crystal	theory	cell volume per atom [A^3/atom]	experiment
AlB2-type zirconium diboride	DFT (PBE)	10.2	volume 10.18 Å³/atom (diffraction)